First-principles data

When W2ZrO8 (P213) is measured, the optical gap is 4.0 eV (at an unstated temperature). With r²SCAN, corrected for spin-orbit coupling, we obtain for alpha-W2ZrO8 a theoretical smallest direct band-gap energy E_g,dir of 4.20 eV.
Calculations on AgNi(SO4)2 (P-1) with HSE06 yield a theoretical smallest direct band-gap energy E_g,dir of 1.30 eV.
With HSE06, we obtain for Bi2CaO4 (#12) a theoretical smallest direct band-gap energy E_g,dir of 3.18 eV.
With HSE06, we obtain for Zn2DyCeAs2O2 (#99) (remark: 4f levels left out) a theoretical smallest direct band-gap energy E_g,dir of 1.58 eV.
With HSE06, we obtain for NbCrCoNiO6 (#146) a theoretical smallest direct band-gap energy E_g,dir of 3.43 eV and a theoretical band gap with SOC of 3.32 eV.
With HSE06, we obtain for Al2GaP3 (#9) a theoretical smallest direct band-gap energy E_g,dir of 2.63 eV, a theoretical band gap with SOC of 2.26 eV, a calculated density of 2.93 g/cm^3 and an E_compound − E_competing phases of 3 meV per atom.
With r²SCAN+U+rVV10, we obtain for MoF5 (#12) a theoretical smallest direct band-gap energy E_g,dir of 1.82 eV.
Calculations on VSnO4 (#109) with GW (G0W0@r²SCAN) yield a theoretical smallest direct band-gap energy E_g,dir of 1.51 eV, a QP renormalization factor Z_VBM of 0.68 and a Z(CBM) of 0.68.